First-principles data

Within rigid-ion Morse (force field), SnCaO$_3$ [R$\bar{3}$, #148] (-2% uniaxial deformation along [11$\bar{2}$0]) is found to have a volume of 13.3 Å³ per atom. Experiment gives unstrained SnCaO3 (R-3) a volume of 13.29 Å³/atom (diffraction).
Within DFT-r2SCAN, AlPt$_5$Y [P4/mmm, #123] is found to have a volume of 16.8 Å³ per atom.
Within DFT-r2SCAN, trirutile V$_2$WO$_6$ (-1.5% uniaxial deformation along [100]) is found to have a volume of 10.5 Å³ per atom. In the lab, unstrained V2WO6 (P42/mnm) shows a volume of 10.54 Å³/atom (diffraction).
Within LAK, Mo$_3$V$_3$Ge$_2$ [R32, #155] is found to have a volume of 14.6 Å³ per atom.
ordered Mg$_{0.5}$Cd$_{0.25}$Zn$_{0.25}$Se [P$\bar{4}$m2, #115] was studied in OFR2, where its volume equals 25.5 Å³ per atom.
Al$_2$Fe$_3$Nb [C2/m, #12] was studied in DFT-r2SCAN, where its volume equals 13.2 Å³ per atom.
Cd$_2$P$_3$I [C2/c, #15] was studied in DFT-r2SCAN, where its volume equals 24.2 Å³ per atom. In the lab, Cd2P3I (Cc) shows a volume of 23.74 Å³/atom (diffraction).
HgTe$_7$ [P3$_1$21, #152] was studied in r²SCAN+rVV10, where its volume equals 33.5 Å³ per atom.